When beta-acetonitrile (C₂H₃N) is calculated with LDA, the theoretical band-gap energy is 6.43 eV.

When monoclinic La₂Mo₄O₁₅ [P2₁/c] is calculated with r2SCAN0+SOC, the theoretical band-gap energy is 5.73 eV.

We ran rVV10 on L12 ScAl3 [Pm-3m] and found that its theoretical band-gap energy is 0.00 eV.

When orthorhombic InAl₂P₂As [Imm2] is calculated with PBE0, the theoretical band-gap energy is 2.66 eV.

We ran HSE06 on triclinic C₁₆H₁₃BrO [P1̄] and found that its theoretical band-gap energy is 3.24 eV.

When the (11-20) surface of AlSiCN [P3m1] (7.7 Å film) is calculated with HSEsol, the theoretical band-gap energy is 2.85 eV.

We ran HSE06 on Sc8CSe4S3 [R-3m] and found that its theoretical band-gap energy is 0.00 eV.

When CdI2-type SiS₂ (uniaxially strained by +1% along [112̄0], zero transverse strain) is calculated with r2SCAN+D3(BJ), the theoretical band-gap energy is 1.65 eV.

When SrPdTe [P-6m2] is calculated with HSE06, the theoretical band-gap energy is 0.00 eV.

When ε-FeSi [P2₁3] (treated as non-magnetic) is calculated with r2SCAN, the theoretical band-gap energy is 0.33 eV. Experiment gives FeSi (P213) a band gap of 0.06 eV (electrical transport).

We ran HSE06 on rhombohedral ordered Sc₀.₄In₀.₂Al₀.₄N [R3̄m] (under biaxial strain of -3.6% in the (0001) plane) and found that its theoretical band-gap energy is 1.60 eV.

When orthorhombic Zr₅Si₂As₂ [Cmce] is calculated with r2SCAN, the theoretical band-gap energy is 0.00 eV.

When monoclinic Li₃TaO₄ [C2/m] is calculated with HSE03, the theoretical band-gap energy is 3.79 eV. Experiment gives Li3TaO4 (alloy, Fm-3m) a band gap of 4.65 eV.

We ran r2SCAN on rhombohedral Ti₂Al₄C₅ [R3̄m] and found that its theoretical band-gap energy is 0.00 eV.

When the orthorhombic CoPt₅Ni₆(001) surface [Immm] (11.2 Å thick film) is calculated with PBEsol+DMFT, the theoretical band-gap energy is 0.00 eV.

We ran GW (G0W0@HSE06) on TlInCd2F4Cl2 [I4mm] and found that its theoretical band-gap energy is 3.94 eV.

We ran HSE06 on rhombohedral HgInAsSe [R3m] and found that its theoretical band-gap energy is 0.17 eV.

When cubic ordered Hf₀.₂₅Ti₀.₇₅O₂ [Ia3̄] is calculated with HSE06, the theoretical band-gap energy is 3.92 eV.

We ran PBEsol on orthorhombic FeSnPb [Ima2] and found that its theoretical band-gap energy is 0.00 eV.

We ran r2SCAN+U on orthorhombic RbNa₂TiF₆ [Pnnm] and found that its theoretical band-gap energy is 2.03 eV.

We ran HSE06 on LaHBrCl [R3m] and found that its theoretical band-gap energy is 5.23 eV.

When B2 RbF is calculated with DD-RSH-CAM with spin-orbit coupling, the theoretical band-gap energy is 12.12 eV. Experimentally, RbF (NaCl structure, Fm-3m) has a band gap of 10.35 eV.

When rhombohedral ordered Ga₀.₂Al₀.₈P₀.₄As₀.₆ [R3m] is calculated with HSE06, the theoretical band-gap energy is 1.95 eV.

When TlEr2Cu3S5 [Cmcm] is calculated with HSE06 (remark: 4f levels left out), the theoretical band-gap energy is 2.31 eV.